| compound | cell volume V [Å³], experimental |
|---|---|
| K2IrBr6 (Fm-3m, 36 atoms per cell, 200 K, neutron powder diffraction) | 1082 |
| K2GeF6 (hexagonal, Rb2MnF6 type, P63mc, Z = 2) | 261.7 |
| Li2CuO2 (Immm, 10 atoms per cell, powder XRD) | 98.43 |
| Cu5Zn8 (gamma-brass, I-43m, 52 atoms per cell) | 693.2 |
| InSc3 (D0_19, P63/mmc, Z = 2) | 185.1 |
| K4ThMo4O16 (I41/a, 100 atoms per cell, 293 K, diffraction) | 1754 |
| MnBi (P63/mmc, Z = 2, diffraction) | 98 |
| MgCo2O4 (H1_1 (spinel type), Fd-3m, Z = 8, diffraction) | 537.4 |
| Cu3Mg2Si (MgZn2 type (C14), P63/mmc, Z = 2, low-temperature phase) | 171.8 |
| K6Fe24CuS26Cl (Pm-3m, 58 atoms per cell, diffraction) | 1120 |
| Bi4TeS2 (R3m, hexagonal axes, 21 atoms per cell) | 618.1 |
| NiS (β, NiAs type, P63/mmc, Z = 2, prepared at 700 °C, X-ray powder diffraction) | 54.74 |
| C5H11 (P-1, Z = 2, 150 K, diffraction) | 253.8 |
| Ba3Ge2B6O16 (P-1, Z = 1, 293 K, diffraction) | 317.1 |
| KSbO3 (cubic, Pn-3, Z = 12) | 884.7 |
| ReB3 (hexagonal, puckered boron layers linked by B2 dumbbells, P-6m2, 4 atoms per cell, 300 K, synchrotron powder XRD) | 33.76 |
| MgGeO3 (orthopyroxene, Pbca, Z = 16, 40 K, X-ray powder diffraction) | 897.4 |
| Ba7GeB3BrO13 (Pbam, Z = 4, 296 K, diffraction) | 1703 |
| Tm2O3 (Mn2O3 type, Ia-3, Z = 16) | 1158 |
| H3C2IO (I41/a, Z = 16, 150 K, diffraction) | 1532 |
| MgGa2O4 (spinel, Fd-3m, Z = 8, single crystal, mainly inverse cation distribution) | 567.9 |
| Ga7Pd3 (Ir3Sn7 type, Im-3m, Z = 4) | 672.2 |
| PbO2 (C4 (rutile) type, P42/mnm, Z = 2) | 83.4 |
| CeAlPt (Pnma, Z = 4, diffraction) | 250.6 |